Calculated properties

## HgIBr [Cmc21]
HSE06 results
calculated band gap E_g: 3.10 eV
experimental value: HgIBr (alloy, Cmc21): band gap 2.7 eV (approximate absorption edge from UV-vis diffuse reflectance)